{"compound": "Nb2Ti3V4", "space_group": "P-3m1, No. 164", "system": "biaxial ε_∥ = +2%, (0001) plane", "method": "DFT-LDA", "density of states within about 0.2 eV of the Fermi energy [states/eV per atom]": 1.137}
{"compound": "Sr2GaTaO6", "space_group": "I4/m", "system": "at 300 K", "method": "r2SCAN meta-GGA", "volumetric specific heat at constant volume [MJ/(m³ K)]": 2.71, "100 × F_cubic/F_harmonic at classical thermal displacements": 13}
{"compound": "Ba3SnO4(1 0 1) slab", "space_group": "P2_1/c, No. 14", "system": "slab: large", "method": "the study of adsorption in HSE06+D4 (starting from r²SCAN's structures)", "ΔE_ads of H (HSE06-D4) [eV]": 0.14}
{"compound": "β-Li3TaO4", "system": "migration of the Li interstitial, ion charge: 1, path: the easiest", "method": "r²SCAN on a learned potential's paths", "migration barrier [eV]": 0.36}
{"compound": "Ni4BP", "space_group": "P4/mmm, No. 123", "method": "r2SCAN meta-GGA", "magnitude of C_Q(B) [MHz]": 0.190, "highest nuclear quadrupole resonance frequency of boron [MHz]": 0.095, "principal component of the electric field gradient at the phosphorus site [×10²¹ V/m²]": -0.37, "EFG asymmetry parameter η at the P site": 0.00}
{"compound": "TiHg", "space_group": "P4/nmm", "method": "PET-MAD-S 1.6 (machine-learned potential)", "remark": "without LO-TO splitting", "top zone-centre optical mode [cm-1]": 292}
{"compound": "Cs2S2O6", "space_group": "P6_3mc, No. 186", "method": "HSE06 hybrid DFT", "electronic dielectric constant": 2.30, "real part of the refractive index": 1.51, "optical anisotropy Δn": 0.016, "optical reflectivity at photon energies below E_g": 0.042, "electronic part of the polarisability (α_el) [Å³ per formula unit]": 14.7, "measured": "refractive index 1.5438 (at 589 nm, along c)"}
{"compound": "Zn2Ni2O5", "space_group": "Cm, No. 8", "method": "r²SCAN+U", "cell volume per atom [Å3/atom]": 10}
{"compound": "Sc2CS", "space_group": "R3m", "system": "-1% biaxial strain in the (0001) plane", "method": "HSE06 hybrid DFT", "computed minimum direct energy gap [eV]": 1.321}
{"compound": "BaEuH2I2", "space_group": "P4mm, No. 99", "method": "r²SCAN+rVV10", "Bader volume averaged over Ba sites [Å3]": 26.0, "Bader volume averaged over Eu sites [Å3]": 21.8, "Bader volume averaged over H sites [Å3]": 11.5, "Bader volume averaged over I sites [Å3]": 43.2}
{"compound": "SiPN3", "space_group": "P21", "method": "r2SCAN meta-GGA", "remark": "signs depend on the cell's orientation", "d34 coefficient [pC/N]": -4.3, "d36 coefficient [pC/N]": -0.9}
{"compound": "CaV3O8", "space_group": "C2/m, No. 12", "system": "O 1s core-level photoemission, reference: IrO2, in space group 136", "method": "r2SCAN meta-GGA", "initial-state contribution to the core-level shift [eV]": -1.78}
{"compound": "Pa-3 RuTe2(100) on P4mm BaTiO3(100)", "method": "r²SCAN+rVV10 with HSE06 band edges", "VBM of the film relative to the substrate [eV]": 1.54, "CBM of the film relative to the substrate [eV]": -1.04}
{"compound": "Y2Mn2O5", "space_group": "P-3m1", "method": "r²SCAN+U", "cell volume per atom [Å3/atom]": 13}
{"compound": "KZnAs", "space_group": "P63/mmc", "method": "HSE06 hybrid DFT", "cell volume per atom [Å3/atom]": 27, "measured": "volume 26.43 Å³/atom (diffraction)"}
{"compound": "AgAuCu4", "space_group": "C2/m", "system": "-1% uniaxial strain along [010]", "method": "PET-MAD-S 1.6 (machine-learned potential)", "cell volume per atom [Å3/atom]": 14}
{"compound": "TlUGeO5", "space_group": "C2/c, No. 15", "method": "r²SCAN+U", "cell volume per atom [Å3/atom]": 16}
{"compound": "NiPdCl6", "space_group": "P-31c", "method": "r²SCAN+U+rVV10", "effective hole mass parallel to the ab plane [m0]": 5.4, "m_h* along c [m0]": 10}
{"compound": "corundum (Al2O3)", "system": "Ca dopant on an Al site adjacent to a Cl dopant on an O site (Ca_Al–Cl_O)", "method": "r2SCAN meta-GGA", "lowest total energy found for defects 3.22 Å apart minus that of the nearest pair in the 0 charge state [eV]": 0.39, "lowest total energy found for defects 3.43 Å apart minus that of the nearest pair in the 0 charge state [eV]": 0.30, "lowest total energy found for defects 3.56 Å apart minus that of the nearest pair in the 0 charge state [eV]": 0.60, "lowest total energy found for defects 3.86 Å apart minus that of the nearest pair in the 0 charge state [eV]": 0.51, "lowest total energy found for defects 4.16 Å apart minus that of the nearest pair in the 0 charge state [eV]": 0.64, "lowest total energy found for defects 4.33 Å apart minus that of the nearest pair in the 0 charge state [eV]": 0.79}
{"compound": "Hf2ZnP", "space_group": "P2_1/m, No. 11", "method": "r2SCAN meta-GGA", "Drude plasma frequency [eV]": 3.68, "rms Fermi velocity ⟨v_F²⟩^(1/2) [×10⁵ m/s]": 4.34, "product of resistivity and mean free path [×10⁻¹⁶ Ω m²]": 17.2, "smallest intraband plasma frequency [eV]": 2.33, "max. plasma freq. [eV]": 4.93, "ρ_0λ along the best axis [×10⁻¹⁶ Ω m²]": 9.88}
{"compound": "NH3", "space_group": "P2_13, No. 198", "method": "r²SCAN+rVV10", "Bader partial charge averaged over N sites [e]": -1.20, "Bader partial charge averaged over H sites [e]": 0.40}
{"compound": "C14H12O2", "space_group": "P-1, No. 2", "method": "r²SCAN+rVV10", "Bader volume averaged over C sites [Å3]": 10.4, "Bader volume averaged over H sites [Å3]": 6.4, "Bader volume averaged over O sites [Å3]": 16.2}
{"compound": "Zr3Pd4Bi4", "space_group": "I-42m, No. 121", "system": "temp. 600 K", "method": "r2SCAN meta-GGA", "100 × F_cubic/F_harmonic at classical thermal displacements": 22, "four-phonon scattering as a percentage of all scattering of heat-carrying phonons": 8, "tunnelling contribution as a percentage of thermal conductivity": 4}
{"compound": "Cs2KAg3As2", "space_group": "R-3m, No. 166", "method": "HSE06 hybrid DFT", "computed energy gap [eV]": 1.9}